DFT results

Ge2Li2S5 (Cmc2_1), temperature: 300 / Boltzmann equation in PET-MAD, on a structure that the potential relaxed and DFT didn't / mean lattice thermal conductivity at 300 K by the Boltzmann equation in a learned potential: 4.31 W/(m K) / lattice thermal conductivity in its best direction at 300 K by the Boltzmann equation in a learned potential: 6.18 W/(m K) / lattice thermal conductivity in its worst direction at 300 K by the Boltzmann equation in a learned potential: 3.19 W/(m K) / ratio of the best direction's lattice thermal conductivity to the worst's at 300 K by the Boltzmann equation in a learned potential: 1.94 / mean lattice thermal conductivity with one isotope of each element at 300 K by the Boltzmann equation in a learned potential: 4.39 W/(m K) / mean width of the phonons, as a share of their frequency, at 300 K by the Boltzmann equation in a learned potential: 1.3 %
GeRu2Si (P4/mmm) / PBEsol / bulk modulus: 255 GPa
Ga3LiNi2 (P-3m1) / r2SCAN / magnetic moment: 0.00 μB per atom
Li4MgN2 (R-3m) / HSE06 / calculated band gap: 3.20 eV
Pt5SbP (P4/mmm), (001) surface / r2SCAN / work function: 5.38 eV
C (R-3m), (0001) plane strained biaxially by +2.4% / LDA / volume: 9.3 Å³ per atom; vs measured: unstrained C (Fd-3m): volume 5.67 Å³/atom (313 K, diffraction)
bronze-phase O2Ti / GLLB-SC / electron effective mass: 2.84 electron masses; vs measured: O2Ti (anatase, I41/amd): electron mass 1 m_e (smallest effective mass, slightly oxygen-deficient)
F6MnZr (P4_2/m) / r2SCAN+U / volume: 11.8 Å³ per atom